| Compound | Symmetry | Functional | Remark | Result | experiment |
|---|---|---|---|---|---|
| hexagonal ZnS | P6_3mc | r2SCAN | - | unit cell dimension a 3.810 angstrom; c lattice constant 49.80 angstrom; ρ_calc 4.134 g/cm³; mean NN distance 2.333 angstrom; minimum first-shell coordination distance d_min of Zn 2.333 angstrom; longest Zn–neighbour distance in the first coordination sphere 2.338 angstrom | a = 3.82, c = 50.08 Å (16-layer polytype, diffraction); ZnS (phase not stated): density 4 g/cm³ |
| tetragonal PtCoMn2N | P4/mmm | r2SCAN | - | Co–N nearest-neighbor distance 1.85 angstrom; Mn–N nearest-neighbor distance 2.01 angstrom; Mn–Pt nearest-neighbor distance 2.73 angstrom | - |
| orthorhombic MgYbGe | Pnma | r2SCAN | - | plasma frequency 1.46 eV; r.m.s. Fermi speed 1.77 ×10⁵ m/s; product of resistivity and mean free path 47.1 ×10⁻¹⁶ Ω m²; ωp,min 1.18 eV; largest principal value of ωp 1.75 eV; ρλ product along the best axis 33.2 ×10⁻¹⁶ Ω m² | - |
| Hg0.125Zn0.8125Mg0.0625Te/AlSb heterojunction (substrate: GaSb(110)) | - | HSE06+SOC | this method failed a lab check: barrier for electrons | Ec(AlSb) - Ec(Hg0.125Zn0.8125Mg0.0625Te) 0.146 eV | - |